{"formula": "Au3Nb", "sg": "P63/mmc", "xc": "PET-OMat-S (machine-learned potential)", "remark": "without LO-TO splitting", "highest Γ-point phonon frequency [cm^-1]": 168}
{"formula": "AuBiK2", "sg": "Cmcm", "xc": "r²SCAN+rVV10", "remark": "without LO-TO splitting", "highest Γ-point phonon frequency [cm^-1]": 156}
{"formula": "HfSb2", "sg": "P4/nmm", "case": "+4.5% [110]/[001] shear strain", "xc": "DFT-r2SCAN", "remark": "without LO-TO splitting", "highest Γ-point phonon frequency [cm^-1]": 199}
{"formula": "Ti2PdCoZn2In2", "sg": "P-4m2", "xc": "DFT-PBEsol", "remark": "without LO-TO splitting", "highest Γ-point phonon frequency [cm^-1]": 269}
{"formula": "Ir4Ni5Pt", "sg": "Amm2", "xc": "PET-OMat-S (machine-learned potential)", "remark": "without LO-TO splitting", "highest Γ-point phonon frequency [cm^-1]": 248}
{"formula": "smithsonite (ZnCO3)", "sg": "R-3c", "xc": "DFT-PBEsol", "remark": "without LO-TO splitting", "highest Γ-point phonon frequency [cm^-1]": 1404, "experiment": "highest zone-centre phonon = 1408 cm⁻¹ (powder, Raman)"}
{"formula": "GePdPtSi", "sg": "Pmn21", "xc": "MACE-MPA-0 (machine-learned potential)", "remark": "without LO-TO splitting", "highest Γ-point phonon frequency [cm^-1]": 340}
{"formula": "K2SnMg2Te4", "sg": "C2/m", "xc": "DFT-r2SCAN", "remark": "without LO-TO splitting", "highest Γ-point phonon frequency [cm^-1]": 296}
{"formula": "F6FeZr", "sg": "P-1", "xc": "r²SCAN+U", "remark": "without LO-TO splitting", "highest Γ-point phonon frequency [cm^-1]": 634}
{"formula": "Cl6LuNa3", "sg": "R-3", "xc": "PET-OMAD-S+D3(BJ) (machine-learned potential)", "remark": "without LO-TO splitting", "highest Γ-point phonon frequency [cm^-1]": 267}
{"formula": "TiTeSe2S2", "sg": "P-1", "case": "+2.4% biaxial strain in the (100) plane", "xc": "r²SCAN+D3(BJ)", "remark": "without LO-TO splitting", "highest Γ-point phonon frequency [cm^-1]": 315}
{"formula": "GaO", "sg": "P41212", "xc": "DFT-r2SCAN", "remark": "without LO-TO splitting", "highest Γ-point phonon frequency [cm^-1]": 815}
{"formula": "BiCrGaO6", "sg": "P42nm", "xc": "DFT-r2SCAN", "remark": "without LO-TO splitting", "highest Γ-point phonon frequency [cm^-1]": 734}
{"formula": "SrIr2O6", "sg": "P-31m", "xc": "MACE-MPA-0 (machine-learned potential)", "remark": "without LO-TO splitting", "highest Γ-point phonon frequency [cm^-1]": 568}
{"formula": "Mn2OsSi", "sg": "Pmmm", "case": "+1.2% biaxial strain parallel to (100)", "xc": "DFT-r2SCAN", "remark": "doubtful; without LO-TO splitting", "highest Γ-point phonon frequency [cm^-1]": 328}
{"formula": "HfSc2Se4", "sg": "Cmmm", "xc": "DFT-r2SCAN", "remark": "without LO-TO splitting", "highest Γ-point phonon frequency [cm^-1]": 261}
{"formula": "S2Se4TiZr2", "sg": "C2/m", "case": "+0.75% biaxial strain parallel to (010)", "xc": "GFN1-xTB (tight binding)", "remark": "doubtful: it relaxed to a cell whose proportions differ from the given one's by over 8%; without LO-TO splitting", "highest Γ-point phonon frequency [cm^-1]": 290}
{"formula": "CoRhW2", "sg": "Pmm2", "xc": "PET-OMat-S (machine-learned potential)", "remark": "without LO-TO splitting", "highest Γ-point phonon frequency [cm^-1]": 222}
{"formula": "Ba2IrNbO6", "sg": "Fm-3m", "xc": "DFT-r2SCAN", "remark": "without LO-TO splitting", "highest Γ-point phonon frequency [cm^-1]": 772}
{"formula": "AgBi2F12", "sg": "P-1", "xc": "r²SCAN+rVV10", "remark": "without LO-TO splitting", "highest Γ-point phonon frequency [cm^-1]": 596}
{"formula": "CaO4Sc2", "sg": "Pnma", "xc": "DFT-r2SCAN", "remark": "without LO-TO splitting", "highest Γ-point phonon frequency [cm^-1]": 692}
{"formula": "BiIO4", "sg": "Pca21", "xc": "r²SCAN+rVV10", "remark": "without LO-TO splitting", "highest Γ-point phonon frequency [cm^-1]": 780}
{"formula": "GaLiO4Si", "sg": "Pna21", "xc": "DFT-r2SCAN", "remark": "without LO-TO splitting", "highest Γ-point phonon frequency [cm^-1]": 1056}
{"formula": "CaAgMgF6", "sg": "P42nm", "xc": "DFT-r2SCAN", "remark": "has imaginary modes; without LO-TO splitting", "highest Γ-point phonon frequency [cm^-1]": 517}